{"formula": "Tb2Ti2O7 (cubic pyrochlore, Fd-3m, Z = 8, single crystal, 0.5 K, neutron Larmor diffraction)", "source": "measured", "volume of the conventional unit cell": "1040 Å³, or 11.81 Å³ per atom"}
{"formula": "Li2Mn2O4 (tetragonal, I41/amd, 32 atoms per cell, powder, X-ray diffraction)", "source": "measured", "volume of the conventional unit cell": "298.1 Å³, or 9.32 Å³ per atom"}
{"formula": "Sr2TiO4 (Ruddlesden-Popper, I4/mmm, 14 atoms per cell)", "source": "measured", "volume of the conventional unit cell": "192.2 Å³, or 13.73 Å³ per atom"}
{"formula": "LaB6 (CaB6 type, Pm-3m, Z = 1, single crystal, 298 K, Al-flux grown, X-ray diffraction)", "source": "measured", "volume of the conventional unit cell": "71.81 Å³, or 10.26 Å³ per atom"}
{"formula": "WB (Bg, I41/amd, 16 atoms per cell)", "source": "measured", "volume of the conventional unit cell": "164.8 Å³, or 10.30 Å³ per atom"}
{"formula": "Sr2TiO4 (I4/mmm, 14 atoms per cell, diffraction)", "source": "measured", "volume of the conventional unit cell": "190.1 Å³, or 13.58 Å³ per atom"}
{"formula": "K2PrZrP3O12 (P213, 76 atoms per cell, diffraction)", "source": "measured", "volume of the conventional unit cell": "1110 Å³, or 14.60 Å³ per atom"}
{"formula": "ZrC (B1 (NaCl), Fm-3m, 8 atoms per cell, 298 K)", "source": "measured", "volume of the conventional unit cell": "104 Å³, or 13.00 Å³ per atom"}
{"formula": "SrErCuS3 (Cmcm, 24 atoms per cell, powder XRD)", "source": "measured", "volume of the conventional unit cell": "514 Å³, or 21.42 Å³ per atom"}
{"formula": "Sr3Sc(BO3)3 (R-3, hexagonal axes, Z = 6)", "source": "measured", "volume of the conventional unit cell": "1171 Å³, or 12.20 Å³ per atom"}
{"formula": "Be3N2 (cubic, Ia-3, 80 atoms per cell)", "source": "measured", "volume of the conventional unit cell": "540.5 Å³, or 6.76 Å³ per atom"}
{"formula": "Cr3Ge (β-W type, Pm-3n, 8 atoms per cell)", "source": "measured", "volume of the conventional unit cell": "98.8 Å³, or 12.35 Å³ per atom"}